Simulation summary

At the DFT (PBEsol) level, Ba2Ir2Al7Ga intermetallic in P2/m shows a bulk modulus of 62 GPa.
At the DFT-LDA level, B2 CoAl in Pm-3m shows a bulk modulus of 209 GPa. Experiment gives it a bulk modulus of 162 GPa (CsCl type).
At the MACE-MPA-0 (machine-learned potential) level, Nb2GeO6 in C2/c shows a bulk modulus of 93 GPa.
At the hybrid DFT (HSE06) level, SrPtAgGe2 (strontium platinum silver germanide) in I-4m2 shows a bulk modulus of 84 GPa.
According to r²SCAN+U, MgNb4VO12 (magnesium niobium vanadium oxide) in P1 has a bulk modulus of 109 GPa.
At the DFT (r2SCAN) level, LaFeNi4 intermetallic in P-6m2 shows a bulk modulus of 138 GPa.
According to r²SCAN+rVV10, TeSe5 in C2 has a bulk modulus of 22 GPa.
According to r²SCAN+rVV10, ScAgBi2 intermetallic in P4/nmm has a bulk modulus of 69 GPa.
At the DFT (r2SCAN) level, NbMo6Cr in Amm2 shows a bulk modulus of 243 GPa.
According to DFT (r2SCAN), Ca2SiO4 in C2/c has a bulk modulus of 103 GPa. Experiment gives Ca2SiO4 (P21/c) a bulk modulus of 103 GPa (powder).
According to DFT (r2SCAN), Sr3Cu4Zn2 in C2/m has a bulk modulus of 44 GPa.
According to r²SCAN+U, KBaFeO3 (potassium barium iron oxide) in Cmce has a bulk modulus of 58 GPa.
At the DFT (PBEsol) level, TiVPd2Si4 in P4/mmm shows a bulk modulus of 173 GPa.
According to DFT (r2SCAN), monoclinic Sm2O3 has a bulk modulus of 143 GPa. Measurements on it find a bulk modulus of 153 GPa (powder, pressure-volume equation of state).
At the r²SCAN+rVV10 level, Ag10Cu8Mg2O15 (silver copper magnesium oxide) in I41/a shows a bulk modulus of 125 GPa.
According to r²SCAN+rVV10, Sr2SiS4 in P21 has a bulk modulus of 39 GPa.
At the DFT (r2SCAN) level, YPtZn11 intermetallic in C2/m shows a bulk modulus of 104 GPa.
At the DFT (r2SCAN) level, Cr2FeC (chromium iron carbide) in Pnma shows a bulk modulus of 152 GPa.
According to DFT (r2SCAN), Cr2N (chromium nitride) in P2/c has a bulk modulus of 151 GPa. Experiment gives Cr2N (P-31m) a bulk modulus of 275 GPa (powder, synchrotron X-ray diffraction in a diamond anvil cell).
According to DFT (r2SCAN), Ti3MnPt12 intermetallic in Im-3m (on the lattice of MnCr3Pt12) has a bulk modulus of 269 GPa.
According to DFT (PBEsol), θ-Al2Cu in I4/mcm has a bulk modulus of 108 GPa. Experimentally, it has a bulk modulus of 113.4 GPa (4.2 K, ultrasonic pulse-echo).
At the DFT (r2SCAN) level, Hf4GaAlC2 (hafnium gallium aluminum carbide) in P-6m2 shows a bulk modulus of 147 GPa.
According to DFT (r2SCAN), ZnHf6N3 (zinc hafnium nitride) in P21/m has a bulk modulus of 167 GPa.
According to DFT (r2SCAN), CaW2Al4 intermetallic in I4/mmm has a bulk modulus of 138 GPa.
According to r²SCAN+rVV10, InGaBi2 intermetallic in I-42d has a bulk modulus of 42 GPa.
According to DFT (PBEsol), NaCuS in P63/mmc has a bulk modulus of 52 GPa.
At the DFT (r2SCAN) level, Y5CuGa4 intermetallic in P4/mmm shows a bulk modulus of 71 GPa.
At the DFT (r2SCAN) level, Ti5FeSb2 (titanium iron antimonide) in I4/mcm shows a bulk modulus of 123 GPa.
At the DFT (PBEsol) level, V6Mn4CoPd intermetallic in I4/mmm shows a bulk modulus of 240 GPa.
At the rVV10 level, NiNbTe (nickel niobium telluride) in P3m1 shows a bulk modulus of 95 GPa.
At the r²SCAN+U level, CuAlO2 in Pna21 shows a bulk modulus of 136 GPa. As measured, CuAlO2 (R-3m) has a bulk modulus of 200 GPa (high-pressure X-ray diffraction).
At the DFT (r2SCAN) level, SrMgCr2O8 in P-3m1 shows a bulk modulus of 69 GPa.